compound; space group; case; functional; remark; result; measured
TiMoN2 (titanium molybdenum nitride); Imm2; -; PBEsol; -; lowest zone-center optical phonon frequency (negative if imaginary) 253.4 cm-1; -
β-PtO2; Pnnm; -; rev-vdW-DF2; -; theoretical minimum direct band gap 0.88 eV; -
O3-NaScO2; R-3m; -; r2SCAN; -; average volume per atom 11.7 A^3/atom; volume 11.77 Å³/atom (diffraction)
Y-Cd-Pb compound YCdPb; P-62m; -; r2SCAN; -; "density 8.49 g/cc; formation energy ΔEcp relative to the most competing phases 109 meV per atom; E_coh 3.06 eV atom⁻¹; density of states at the Fermi energy 0.79 per eV per atom"; -
BaAc2AgO5 (barium actinium silver oxide); P4/mbm; -; r2SCAN; the magnetic order is undecided; net magnetization 0.00 Bohr magnetons per atom; -
K2MnBr6 (potassium manganese bromide); I4/m; -; r2SCAN+U+rVV10; -; average volume per atom 29.1 A^3/atom; -
diplatinum silicide (Pt2Si); I4/mmm; +1.5% biaxial strain parallel to (001); PET-MAD-S 1.6 (machine-learned potential); -; lowest zone-center optical phonon frequency (negative if imaginary) 141.6 cm-1; -
ZrScN2 (zirconium scandium nitride); P4/mmm; -; MS2; doubtful: it includes the strain energy of another functional's geometry; mixing energy relative to ZrN and ScN in the Fm-3m structure -43.36 meV per atom; -